Formula  Symmetry  System  Method  Remark  Result  experiment
alpha-aluminum oxide  R-3c  vacancy-Ca pair (V_Al–Ca_Al)  HSE06 hybrid DFT  Ca_Al–v_Al can rearrange into a lower defect; v_Al can rearrange into a lower defect  binding energy (positive if they attract) (Ca_Al(-1) + v_Al(-1) → Ca_Al–v_Al(-2)) 0.85 eV; binding energy (positive if they attract) (Ca_Al(-1) + v_Al(-2) → Ca_Al–v_Al(-3)) 0.07 eV  -
Hf2 Se6 Zr1  P-31m  -  r²SCAN+D3(BJ)  -  hole mass (harmonic mean over directions) 0.547 m_e; shear modulus (Hill average) 24.63 GPa; Young's modulus (Hill average) 59.88 GPa; elastic constant C11 124.3 GPa; elastic constant C12 24.91 GPa; elastic constant C13 8.56 GPa  -
Ir6 Mg1 Ti5  Immm  -  r2SCAN meta-GGA  -  mean Bader charge (Mg) 1.61 e; mean Bader charge (Ti) 1.57 e; mean Bader charge (Ir) -1.58 e  -
pyrochlore yttrium pyrogermanate  Fd-3m  -  r2SCAN meta-GGA  -  mean Bader charge (Y) 2.25 e; mean Bader charge (Ge) 2.55 e; mean Bader charge (O) -1.37 e  -
NaPF6  Fm-3m  -  r2SCAN meta-GGA  -  volume 14.6 Å³ per atom  volume 13.79 Å³/atom (diffraction)
Ag1 Ca5 Rh2  I4/mcm  -  r2SCAN meta-GGA  -  reflectance (450 nm) 52 %; reflectance (550 nm) 54 %; reflectance (633 nm) 54 %; reflectance (650 nm) 54 %  -
Li11CuZr4Nb4Te8O48  P1  -  r²SCANh  -  theoretical band gap 1.61 eV  -
Fe1 Ir2 Zn1  P4/mmm  -  SOGGA  not the ground state  volume 12.9 Å³ per atom  -
Au1 In2 Sn1  Pm  -  HSEsol  doubtful: it relaxed to a cell whose proportions differ from the given one's by over 8%  density of states within about 0.2 eV of the Fermi level 0.301 states/eV per atom; mean Fermi velocity 9.171 10⁵ m/s  -
Cu1 Li1 Te3 Zr1  C2/m  -  B3LYP  -  theoretical band gap 1.39 eV  -
C4Br4S3  P-1  -1.5% biaxial strain in the (010) plane  HSE06+D3  -  lattice constant a 8.015 Å; lattice constant b 8.370 Å; lattice constant c 9.011 Å; density 2.848 g/cm³; mean distance to the nearest neighbour 1.706 Å; shortest distance from Br to its first shell of neighbours 1.848 Å  -
Co2 Pt2 Zr7  Imm2  -  r2SCAN meta-GGA  -  colour CIELAB (L*) 79; colour CIELAB (a*) 2; colour CIELAB (b*) 2; colour CIELAB (C*) 3  -